DFT results

DFT-r2SCAN run on HfTiO4 (space group No. 13) finished: highest mode slope = 3.5 cm-1/GPa, highest mode Gruneisen parameter = 0.79, bulk modulus = 179 GPa; vs experiment: HfTiO4 (columbite-type (alpha-PbO2), disordered cations, Pbcn): bulk modulus 147 GPa (ceramic, 300 K, high-pressure x-ray diffraction)
DFT-r2SCAN run on CaC6 (space group No. 166) finished: highest mode slope = 6.8 cm-1/GPa, highest mode Gruneisen parameter = 0.55, least Gruneisen parameter of modes from 50 cm-1 = -3.3, bulk modulus = 119 GPa; vs experiment: bulk modulus 119 GPa (rhombohedral, 300 K, synchrotron x-ray diffraction in diamond-anvil cell)
DFT-r2SCAN run on γ-TiCu (space group No. 129) finished: highest mode slope = 3.1 cm-1/GPa, highest mode Gruneisen parameter = 1.41, least Gruneisen parameter of modes from 50 cm-1 = 1.38, bulk modulus = 144 GPa
r2SCAN+rVV10 run on AgCdGaTe3 (space group No. 8) finished: highest mode slope = 6.0 cm-1/GPa, highest mode Gruneisen parameter = 1.26, least Gruneisen parameter of modes from 50 cm-1 = -0.2, bulk modulus = 46 GPa